Computed values

1. barium ruthenium phosphide BaRuP (P4/nmm): r2SCAN electron–phonon mass-enhancement parameter λ 0.24, partial λ of the lowest three phonon branches relative to λ_tot 26 %, superconducting critical temperature Tc 0.00 K, anisotropic superconducting transition temperature 0.00 K, γ (with electron-phonon mass enhancement) 5.5 mJ/(K² mol of formula units), total density of states at EF (spin up + spin down) 0.62 per eV per atom
2. NaCl-type NpP: PBEsol minority-spin electron-phonon coupling constant λ 0.19, electron–phonon transport coupling constant λtr for minority-spin carriers 0.20
3. Y₅SbP₄ (R-3m): r2SCAN electron–phonon mass-enhancement parameter λ 0.16, partial λ of the lowest three phonon branches relative to λ_tot 22 %, superconducting critical temperature Tc 0.00 K, anisotropic superconducting transition temperature 0.00 K, γ (with electron-phonon mass enhancement) 3.9 mJ/(K² mol of formula units), total density of states at EF (spin up + spin down) 0.14 per eV per atom
4. Y₃Rh₂PdSn₃ intermetallic (P-62m): r2SCAN electron–phonon mass-enhancement parameter λ 0.31, partial λ of the lowest three phonon branches relative to λ_tot 32 %, superconducting critical temperature Tc 0.00 K, anisotropic superconducting transition temperature 0.16 K, γ (with electron-phonon mass enhancement) 11 mJ/(K² mol of formula units), total density of states at EF (spin up + spin down) 0.39 per eV per atom
5. TmCuAl (P-62m): r2SCAN electron–phonon mass-enhancement parameter λ 0.39, partial λ of the lowest three phonon branches relative to λ_tot 24 %, superconducting transition temperature neglecting 4f magnetic moments 0.23 K, anisotropic superconducting Tc neglecting 4f magnetic moments 0.28 K, superconducting transition temperature from the McMillan equation without 4f moments 0.27 K, Allen-Dynes superconducting critical temperature in the absence of 4f moments 0.27 K
6. A15 Mo₃Si (Pm-3n): r2SCAN electron–phonon mass-enhancement parameter λ 0.43, partial λ of the lowest three phonon branches relative to λ_tot 9 %, superconducting critical temperature Tc 0.77 K, anisotropic superconducting transition temperature 0.85 K, McMillan superconducting critical temperature 0.86 K, Allen–Dynes Tc 0.87 K; vs experiment: superconducting temperature = 1.3 K
7. BaSrPd₂In₄ intermetallic (Amm2): r2SCAN electron–phonon mass-enhancement parameter λ 0.34, partial λ of the lowest three phonon branches relative to λ_tot 32 %, superconducting critical temperature Tc 0.00 K, anisotropic superconducting transition temperature 0.00 K, γ (with electron-phonon mass enhancement) 9.7 mJ/(K² mol of formula units), total density of states at EF (spin up + spin down) 0.38 per eV per atom
8. AlHf₂N MAX phase (P6₃/mmc): PBEsol with spin–orbit coupling electron–phonon mass-enhancement parameter λ 0.30, partial λ of the lowest three phonon branches relative to λ_tot 17 %, superconducting critical temperature Tc 0.00 K, anisotropic superconducting transition temperature 0.00 K, γ (with electron-phonon mass enhancement) 4.2 mJ/(K² mol of formula units), total density of states at EF (spin up + spin down) 0.34 per eV per atom
9. hafnium nickel copper silicide HfNiCuSi₂ (I-4m2): r2SCAN electron–phonon mass-enhancement parameter λ 0.19, partial λ of the lowest three phonon branches relative to λ_tot 37 %, superconducting critical temperature Tc 0.00 K, anisotropic superconducting transition temperature 0.00 K, γ (with electron-phonon mass enhancement) 3.4 mJ/(K² mol of formula units), total density of states at EF (spin up + spin down) 0.24 per eV per atom
10. Sr2MgAu4Al3 (P-4m2): PBEsol with spin–orbit coupling electron–phonon mass-enhancement parameter λ 0.60, partial λ of the lowest three phonon branches relative to λ_tot 39 %, superconducting critical temperature Tc 1.1 K, anisotropic superconducting transition temperature 1.2 K, McMillan superconducting critical temperature 1.4 K, Allen–Dynes Tc 1.5 K
11. Sr₂Ca₆Ir intermetallic (Fm-3m): PBEsol with spin–orbit coupling electron–phonon mass-enhancement parameter λ 0.16, partial λ of the lowest three phonon branches relative to λ_tot 23 %, superconducting critical temperature Tc 0.00 K, anisotropic superconducting transition temperature 0.00 K, γ (with electron-phonon mass enhancement) 22 mJ/(K² mol of formula units), total density of states at EF (spin up + spin down) 0.90 per eV per atom
12. TiW₇ intermetallic (P4/mmm): PBEsol with spin–orbit coupling electron–phonon mass-enhancement parameter λ 0.18, partial λ of the lowest three phonon branches relative to λ_tot 14 %, superconducting critical temperature Tc 0.00 K, anisotropic superconducting transition temperature 0.00 K, γ (with electron-phonon mass enhancement) 9.0 mJ/(K² mol of formula units), total density of states at EF (spin up + spin down) 0.40 per eV per atom
13. Ba₃Pd₂Zn₂ intermetallic (Immm): r2SCAN electron–phonon mass-enhancement parameter λ 0.49, partial λ of the lowest three phonon branches relative to λ_tot 28 %, superconducting critical temperature Tc 0.51 K, anisotropic superconducting transition temperature 0.53 K, McMillan superconducting critical temperature 0.58 K, Allen–Dynes Tc 0.59 K
14. CaIrSn₂ intermetallic (Cmcm): r2SCAN electron–phonon mass-enhancement parameter λ 0.31, partial λ of the lowest three phonon branches relative to λ_tot 23 %, superconducting critical temperature Tc 0.00 K, anisotropic superconducting transition temperature 0.00 K, γ (with electron-phonon mass enhancement) 4.2 mJ/(K² mol of formula units), total density of states at EF (spin up + spin down) 0.34 per eV per atom
15. CrB-type TaB: r2SCAN electron–phonon mass-enhancement parameter λ 0.25, partial λ of the lowest three phonon branches relative to λ_tot 34 %, superconducting critical temperature Tc 0.00 K, anisotropic superconducting transition temperature 0.00 K, γ (with electron-phonon mass enhancement) 1.2 mJ/(K² mol of formula units), total density of states at EF (spin up + spin down) 0.20 per eV per atom; vs experiment: superconducting temperature = 4 K
16. La7Rh3 (P63mc): r2SCAN electron–phonon mass-enhancement parameter λ 0.87, partial λ of the lowest three phonon branches relative to λ_tot 10 %, superconducting critical temperature Tc 3.6 K, anisotropic superconducting transition temperature 3.5 K, McMillan superconducting critical temperature 3.7 K, Allen–Dynes Tc 3.9 K; vs experiment: electron–phonon coupling constant = 0.64 (by McMillan's formula, McMillan formula from Tc and heat-capacity Debye temperature), superconducting temperature = 2.58 K (D10_2)
17. AlWB MAB phase: PBEsol with spin–orbit coupling electron–phonon mass-enhancement parameter λ 0.25, partial λ of the lowest three phonon branches relative to λ_tot 38 %, superconducting critical temperature Tc 0.00 K, anisotropic superconducting transition temperature 0.00 K, γ (with electron-phonon mass enhancement) 1.7 mJ/(K² mol of formula units), total density of states at EF (spin up + spin down) 0.19 per eV per atom
18. YNiB4 (I4/mmm): r2SCAN electron–phonon mass-enhancement parameter λ 0.27, partial λ of the lowest three phonon branches relative to λ_tot 4 %, superconducting critical temperature Tc 0.00 K, anisotropic superconducting transition temperature 0.00 K, γ (with electron-phonon mass enhancement) 4.9 mJ/(K² mol of formula units), total density of states at EF (spin up + spin down) 0.27 per eV per atom
19. WAl₁₂ intermetallic (Im-3): r2SCAN electron–phonon mass-enhancement parameter λ 0.30, partial λ of the lowest three phonon branches relative to λ_tot 14 %, superconducting critical temperature Tc 0.00 K, anisotropic superconducting transition temperature 0.00 K, γ (with electron-phonon mass enhancement) 10 mJ/(K² mol of formula units), total density of states at EF (spin up + spin down) 0.25 per eV per atom
20. Y₂Ir₂Cu intermetallic (Immm): PBEsol with spin–orbit coupling electron–phonon mass-enhancement parameter λ 0.52, partial λ of the lowest three phonon branches relative to λ_tot 38 %, superconducting critical temperature Tc 1.1 K, anisotropic superconducting transition temperature 1.4 K, McMillan superconducting critical temperature 1.2 K, Allen–Dynes Tc 1.2 K
21. lanthanum copper gallium silicide LaCu₂GaSi (P4/nmm): r2SCAN electron–phonon mass-enhancement parameter λ 0.41, partial λ of the lowest three phonon branches relative to λ_tot 25 %, superconducting critical temperature Tc 0.34 K, anisotropic superconducting transition temperature 0.38 K, McMillan superconducting critical temperature 0.39 K, Allen–Dynes Tc 0.40 K
22. lanthanum osmium germanide LaOsGe₃ (I4mm): r2SCAN electron–phonon mass-enhancement parameter λ 0.39, partial λ of the lowest three phonon branches relative to λ_tot 23 %, superconducting critical temperature Tc 0.22 K, anisotropic superconducting transition temperature 0.25 K, McMillan superconducting critical temperature 0.25 K, Allen–Dynes Tc 0.25 K
23. scandium germanide ScGe₃ (Cmcm): r2SCAN electron–phonon mass-enhancement parameter λ 0.47, partial λ of the lowest three phonon branches relative to λ_tot 14 %, superconducting critical temperature Tc 0.96 K, anisotropic superconducting transition temperature 1.1 K, McMillan superconducting critical temperature 1.1 K, Allen–Dynes Tc 1.1 K
24. SnTi₂C MAX phase (P6₃/mmc): r2SCAN electron–phonon mass-enhancement parameter λ 0.27, partial λ of the lowest three phonon branches relative to λ_tot 14 %, superconducting critical temperature Tc 0.00 K, anisotropic superconducting transition temperature 0.00 K, γ (with electron-phonon mass enhancement) 5.0 mJ/(K² mol of formula units), total density of states at EF (spin up + spin down) 0.41 per eV per atom
25. Ni₂La₃B₂N₃ (I4/mmm): r2SCAN electron–phonon mass-enhancement parameter λ 0.47, partial λ of the lowest three phonon branches relative to λ_tot 11 %, superconducting critical temperature Tc 1.4 K, anisotropic superconducting transition temperature 1.8 K, McMillan superconducting critical temperature 1.6 K, Allen–Dynes Tc 1.7 K; vs experiment: superconducting temperature = 15 K (synthesized at high pressure)
26. half-Heusler BiNiZr: r2SCAN electron–phonon mass-enhancement parameter λ 0.65, partial λ of the lowest three phonon branches relative to λ_tot 50 %, superconducting critical temperature Tc 2.6 K, anisotropic superconducting transition temperature 2.7 K, McMillan superconducting critical temperature 2.8 K, Allen–Dynes Tc 2.9 K
27. niobium vanadium carbide Nb₂VC₂ (C2/m): r2SCAN electron–phonon mass-enhancement parameter λ 0.37, partial λ of the lowest three phonon branches relative to λ_tot 19 %, superconducting critical temperature Tc 0.28 K, anisotropic superconducting transition temperature 0.31 K, McMillan superconducting critical temperature 0.33 K, Allen–Dynes Tc 0.33 K
28. strontium copper oxide Sr₂CuO₄ (I4/mmm): r2SCAN electron–phonon mass-enhancement parameter λ 0.27, partial λ of the lowest three phonon branches relative to λ_tot 4 %, superconducting critical temperature Tc 0.00 K, anisotropic superconducting transition temperature 0.00 K, γ (with electron-phonon mass enhancement) 3.2 mJ/(K² mol of formula units), total density of states at EF (spin up + spin down) 0.15 per eV per atom; vs experiment: superconducting temperature = 95 K (maximum Tc, oxygen content 4-δ)
29. Co₂CrGa intermetallic (Fm-3m): PBEsol minority-spin electron-phonon coupling constant λ 0.021, electron–phonon transport coupling constant λtr for minority-spin carriers 0.021
30. AlTi₄CN₂ (P6₃/mmc): r2SCAN electron–phonon mass-enhancement parameter λ 0.45, partial λ of the lowest three phonon branches relative to λ_tot 5 %, superconducting critical temperature Tc 1.6 K, anisotropic superconducting transition temperature 1.7 K, McMillan superconducting critical temperature 1.9 K, Allen–Dynes Tc 1.9 K
31. yttrium palladium copper silicide YPdCuSi₂ (I-4m2): r2SCAN electron–phonon mass-enhancement parameter λ 0.30, partial λ of the lowest three phonon branches relative to λ_tot 28 %, superconducting critical temperature Tc 0.00 K, anisotropic superconducting transition temperature 0.00 K, γ (with electron-phonon mass enhancement) 4.9 mJ/(K² mol of formula units), total density of states at EF (spin up + spin down) 0.32 per eV per atom
32. D03 WTa₃ (Fm-3m): PBEsol with spin–orbit coupling electron–phonon mass-enhancement parameter λ 0.59, partial λ of the lowest three phonon branches relative to λ_tot 34 %, superconducting critical temperature Tc 2.3 K, anisotropic superconducting transition temperature 2.3 K, McMillan superconducting critical temperature 2.5 K, Allen–Dynes Tc 2.5 K